Reported measurements

formula	unit-cell volume (experimental)
Lu2Mn2O7 (Fd-3m, 88 atoms per cell)	948.9 Å³, or 10.78 Å³ per atom
SbCl3F2 (I4, Z = 8, single crystal, X-ray diffraction)	1195 Å³, or 24.89 Å³ per atom
AgCuVO4 (orthorhombic, Pnma, 28 atoms per cell, 300 K, Pnma setting, single crystal X-ray diffraction)	338.8 Å³, or 12.10 Å³ per atom
H4C3NO (Pna21, Z = 8, diffraction)	680.5 Å³, or 9.45 Å³ per atom
PuSb (NaCl type, Fm-3m, 8 atoms per cell)	242.9 Å³, or 30.37 Å³ per atom
NbTe4 (P4/mcc, Z = 2, subcell of incommensurately modulated structure)	288.8 Å³, or 28.88 Å³ per atom
BaHo2ZnO5 (orthorhombic green phase (BaY2CuO5 type), Pnma, 36 atoms per cell, (Pbnm setting, x-ray powder Rietveld refinement)	498.5 Å³, or 13.85 Å³ per atom
NbCu3Se4 (P-43m, 8 atoms per cell, X-ray diffraction)	179.2 Å³, or 22.40 Å³ per atom
Zn(OH)2 (trigonal C6 type, P-3m1, 5 atoms per cell, high-pressure form)	40.98 Å³, or 8.20 Å³ per atom
TaAs (body-centred tetragonal, I41md, 8 atoms per cell, earlier structural studies)	137.7 Å³, or 17.21 Å³ per atom
Co2CuO4 (alloy, Fd-3m, 56 atoms per cell, powder XRD)	537.6 Å³, or 9.60 Å³ per atom
ThPb3 (Pm-3m, Z = 1, diffraction)	114.4 Å³, or 28.61 Å³ per atom